{"compound": "zincospiroffite (Zn2Te3O8)", "experiment": "band gap 3.75 eV (single crystal, optical absorption)", "method": "DFT-HSE06", "theoretical direct band gap [eV]": 4.75, "theoretical electronic band gap E_g with SOC included [eV]": 4.72, "theoretical minimum direct band gap with spin-orbit coupling [eV]": 4.72}
{"compound": "Zr3AlGe5", "space_group": "Amm2, no. 38", "method": "DFT-r2SCAN", "formation energy [eV per atom]": -0.64}
{"compound": "Ag5Zn2Al4", "space_group": "C2/m", "method": "DFT-r2SCAN", "unscreened intraband plasma energy [eV]": 6.03, "lowest principal unscreened plasma frequency [eV]": 5.38, "first (lowest) plasmon energy [eV]": 12.22, "plasmonic figure of merit −ε′/ε″ at 633 nm": 0.39, "solar-weighted absorptance of an optically thick sample [%]": 27, "visible light transmittance of a 10 nm film [%]": 15}
{"compound": "CdHgZn2S4", "space_group": "R3m", "method": "DFT-PBEsol", "V/N [Å^3/atom]": 22.0}